{"compound": "tetragonal Ge1 Ti1 Zr1", "space_group": "I4/mmm", "method": "r2SCAN", "incompressibility [GPa]": 132}
{"compound": "orthorhombic As1 Bi1 Mg2 Rb2", "space_group": "Imma", "method": "PET-OMat-S (machine-learned potential)", "incompressibility [GPa]": 17}
{"compound": "tetragonal K1 O9 Os1 Sr2 Ti2", "space_group": "P4mm", "method": "r2SCAN+U", "incompressibility [GPa]": 177}
{"compound": "orthorhombic Al1 P1 Se1 Zn1", "space_group": "Pmn2_1", "method": "r2SCAN+rVV10", "incompressibility [GPa]": 78}
{"compound": "chalcopyrite CuAlS2", "space_group": "I-42d", "method": "r2SCANh", "incompressibility [GPa]": 87, "measured": "bulk modulus = 94 GPa (chalcopyrite)"}
{"compound": "tetragonal Hf3 Mg1 S6", "space_group": "I4_1/amd", "method": "r2SCAN+rVV10", "incompressibility [GPa]": 73}
{"compound": "Ti2MnRh2NiGa2", "space_group": "P-4m2", "method": "PET-OMat-S (machine-learned potential)", "incompressibility [GPa]": 181}
{"compound": "orthorhombic Ge1 N1 Ti3", "space_group": "Cmcm", "method": "SevenNet-0 (machine-learned potential)", "incompressibility [GPa]": 157}
{"compound": "Y3VO6", "space_group": "Cmc21", "method": "r2SCAN", "incompressibility [GPa]": 145}
{"compound": "tetragonal Al4 Cu1 Ir3 La2", "space_group": "P-4m2", "method": "HSE06", "incompressibility [GPa]": 124}
{"compound": "Zr6CCl14", "space_group": "Cmce", "method": "r2SCAN", "incompressibility [GPa]": 24}
{"compound": "portlandite Ca(OH)2", "method": "PBE", "incompressibility [GPa]": 28, "measured": "bulk modulus = 31.6 GPa (single crystal, Brillouin scattering)"}